Computed values

Calculations on a (10-10)-oriented surface of Ba3MgO9Sb2 (P63/mmc, no. 194) (top layer Ba2O2 (out of Ba2Sb2O2), then 2 O, 2 Sb (out of Ba2Sb2O2) and 4 O) with r²SCAN yield a surface energy of 1.15 J/m2.
With r²SCAN+rVV10, we obtain for Si(111) (Fd-3m) covered by Sb2Te(0001) (P-3m1) a shortest distance across of 2.63 Å.
With r²SCAN, we obtain for NiPt2Y3Zn3 (P-62m, no. 189) an elastic constant (C11) of 142 GPa, an elastic constant (C12) of 79.8 GPa, an elastic constant (C13) of 89.0 GPa, an elastic constant (C33) of 146 GPa and an elastic constant (C44) of 44.8 GPa.
With r²SCAN+rVV10, we obtain for Ca2SiO4(100) (Pnma) covered by Ca2GeO4(100) (Pnma) a work of separation of 2.38 J/m², a shortest distance across of 2.39 Å and an interface dipole of -0.130 eV.
Calculations on Sc4AsS4 (I4/m) with r²SCAN yield a bulk modulus of 79 GPa.
Calculations on La2ScSn2 (P4/mbm, no. 127) with r²SCAN yield a Curie temperature of 38 K, a mean field temperature of 45 K, a Curie Weiss temperature of 45 K and a magnon bandwidth of 57 meV.
Calculations on gamma-copper molybdate with r²SCAN yield a bulk modulus of 93 GPa. Measurements on CuMoO4 (γ, P-1) find a bulk modulus of 68 GPa (third-order Birch-Murnaghan fit, B' = 3.1, high-pressure powder XRD).
With r²SCAN, we obtain for Ir (R-3m) a shear modulus of 188 GPa, a Young's modulus of 484 GPa, a Poisson ratio of 0.29, a density of 22.4 g/cm³, a hydrostatic bulk modulus of 377 GPa and a universal anisotropy index of 0.31. Measurements on Ir (Fm-3m) find a shear modulus of 214 GPa, a Young's modulus of 517 GPa, a density of 22.4 g/cm³ (298 K, rounded value) and a bulk modulus of 355 GPa. Measurements on Ir (fcc, Fm-3m) find a Poisson's ratio of 0.26 (298 K, annealed).